AM05 gives β-RbCrCl3 (100) (6.0 Å film) (remark: not the ground state) a largest local spin magnetic moment μ_spin of 3.844 μ_B.
Measurements on Rb2MnCl4 (I4/mmm) find an ordered moment of 4.4 μB (tetragonal, for Mn, 4.2 K). rSCAN predicts that Rb2MnCl4 (I4/mmm) has a largest local spin magnetic moment μ_spin of 4.451 μ_B.
HSE06 gives trigonal TiCr5Se6 (No. 162) (remark: doubtful) a largest local spin magnetic moment μ_spin of 3.711 μ_B.
PBEsol predicts that a nanosheet of VTe4 (remark: doubtful: the moment doesn't fit the electron count, so bands are partly filled on this k-mesh) has a largest local spin magnetic moment μ_spin of 1.235 μ_B.
HISS gives orthorhombic Ag2MnSbSe4 (No. 31) (remark: doubtful: the cells may be in different spin or electronic states, so their differences needn't come from the stated change) a largest local spin magnetic moment μ_spin of 4.333 μ_B.
PBEsol gives hexagonal KErS2 (No. 194) a largest local spin magnetic moment μ_spin of 2.788 μ_B.
HSE06+D3(BJ) predicts that trigonal Ti2VSSe5 (No. 156) (+1.5% shear strain between [11-20] and [1-100]) has a largest local spin magnetic moment μ_spin of 1.487 μ_B.
BEEF-vdW gives trigonal KNaOsCl6 (No. 149) a largest local spin magnetic moment μ_spin of 1.459 μ_B.
PBEsol+SOC gives rhombohedral Zr2VFe3 (No. 166) (remark: doubtful: the result may owe much to the strain of another method's geometry) a largest local spin magnetic moment μ_spin of 1.554 μ_B.
BLYP predicts that trigonal Fe2S3 (No. 163) (remark: doubtful: the result may owe much to the strain of another method's geometry) has a largest local spin magnetic moment μ_spin of 0.882 μ_B.
PBEsol+U predicts that MgMnMo2O8 (P2) (+0.5% biaxial strain in the (010) plane) has a largest local spin magnetic moment μ_spin of 4.553 μ_B.
HSE06 gives Ca2LaRuO6 (P-1) (remark: doubtful) a largest local spin magnetic moment μ_spin of 2.232 μ_B.
WC predicts that AgCrTiS4 (P2/m) has a largest local spin magnetic moment μ_spin of 2.890 μ_B.
PBEsol predicts that rhombohedral SrReF6 (No. 148) has a largest local spin magnetic moment μ_spin of 2.349 μ_B.
SOGGA gives tetragonal ErOF (No. 129) a largest local spin magnetic moment μ_spin of 2.863 μ_B.
Experiment gives NiWO4 (P2/c) an ordered moment of 2.25 μB (for Ni, by neutron diffraction, on a single crystal). mBEEF predicts that wolframite NiWO4 (+1.5% uniaxial strain along [010]) has a largest local spin magnetic moment μ_spin of 1.684 μ_B.
HSE06 predicts that tetragonal Na2TiFCl4 (No. 123) has a largest local spin magnetic moment μ_spin of 0.881 μ_B.
Experiment gives MnF2 (P42/mnm) an ordered moment of 4.98 μB (rutile, for Mn, extrapolated to 0 K). PBEsol predicts that rutile-type MnF2 has a largest local spin magnetic moment μ_spin of 4.416 μ_B.
LC-ωPBE predicts that tetragonal H4Pb2CuO4I2 (No. 99) has a largest local spin magnetic moment μ_spin of 0.728 μ_B and a median photon energy hν for optical transitions of 13.40 eV.
PBEsol+SOC gives NaTbO2 (I41/amd) a largest local spin magnetic moment μ_spin of 5.739 μ_B and a magnitude of the largest atomic orbital magnetic moment of 1.312 μ_B.
MS-PBEl predicts that rhombohedral GdCuF6 (No. 166) (on the lattice of LaCuF6) has a largest local spin magnetic moment μ_spin of 6.824 μ_B.
HSE06 predicts that monoclinic MoTiSSe3 (No. 6) (on the lattice of HfTiSSe3) has a largest local spin magnetic moment μ_spin of 1.759 μ_B.
Experiment gives NaCoF3 (Pnma) an ordered moment of 3.4 μB (for Co, 4.2 K). HISS gives orthorhombic NaCoF3 (No. 62) (remark: not the ground state) a largest local spin magnetic moment μ_spin of 2.757 μ_B.
r2SCAN gives the (10-10) surface of EuHgPb (P63mc) (8.6 Å film) a largest local spin magnetic moment μ_spin of 6.578 μ_B.